Calculated properties

Compound & Symmetry & Case & Method & Remark & Calculated bandgap energy [eV] & observed \\
\hline
Hf5Ti & P-62m & - & r²SCAN & - & 0.00 & - \\
Heusler Co2MnGa & Fm-3m & - & r²SCAN & - & 0.00 & band gap 0 eV (L2_1 full Heusler, metallic, no gap) \\
PuTiBr6 & C2/m & - & HSE06 & - & 2.39 & - \\
GdY2Sc3O6(O2)3 & Cm & - & HSE06 & - & 5.32 & - \\
Pr5O4(TeO3)2Br3 & C2/m & - & r²SCAN & 4f levels left out & 3.83 & - \\
BaSO4 & Pnma & - & HSE06 & - & 8.12 & - \\
AgBiP2S6 & P-1 & - & HSEsol & - & 1.92 & band gap 1.7 eV (powder, 295 K, diffuse reflectance) \\
Nd4Ge3S12 & R3c & - & HSE06 & 4f levels left out & 2.95 & band gap 2.62 eV (trigonal) \\
Tm5Ru2O12 & C2/m & - & HSE06 & 4f levels left out & 2.35 & - \\
Sb6Te2Se & R-3m & - & HSE06 & - & 0.00 & - \\
SrCaMn2Bi2H2 & Pmma & - & HSE06 & - & 0.76 & - \\
PdPt2Sb2 & R-3m & (10-11) surface, 10.3 Å film & SG4 & - & 0.00 & - \\